According to r2SCAN+rVV10, C12H10CoN4O6V2 (P-1) has a calculated bandgap of 1.4 eV.

According to sX-LDA, monoclinic trilithium vanadate (P2/c) (uniaxial [010] strain of -3%, laterally clamped) has a calculated bandgap of 3.8 eV. In the lab, unstrained Li3VO4 (Pmn21) shows an optical gap of 3.87 eV (single crystal, UV-visible transmission edge).

According to r2SCAN, rhombohedral MgCoNi₃O₈ (R-3m) (-1.5% (11-20) biaxial strain) has a calculated bandgap of 0.0 eV.

According to HSE06, trigonal Ba₃Ag₂PuO₉ (P-3m1) has a calculated bandgap of 0.2 eV.